We ran HSE on K3CeU2O9 (P3m1, no. 156) and found that its calculated electronic band gap is 2.8 eV.
When BiRuS (Pc) is calculated with HSE, the calculated electronic band gap is 1.1 eV.
We ran HSE on BeCu2GeSe2S2 (C2, no. 5) and found that its calculated electronic band gap is 1.2 eV.
We ran HSEsol on Li2CdGeS4 (Pmn21) and found that its calculated electronic band gap is 3.5 eV. Measurements on it find a band gap of 3.05 eV (powder, diffuse reflectance).
We ran r²SCAN+D3(BJ) on WSTe (P-3m1) (+2.4% biaxial strain in the (0001) plane) and found that its calculated electronic band gap is 0.3 eV.
We ran HSE on CsC2N5 (C2/c, no. 15) and found that its calculated electronic band gap is 5.6 eV.
We ran HSE on Sr2PtAlO6 (R-3m, no. 166) and found that its calculated electronic band gap is 0.0 eV.
When Lu3AlO6 (R-3) is calculated with r²SCAN, the calculated electronic band gap is 5.0 eV.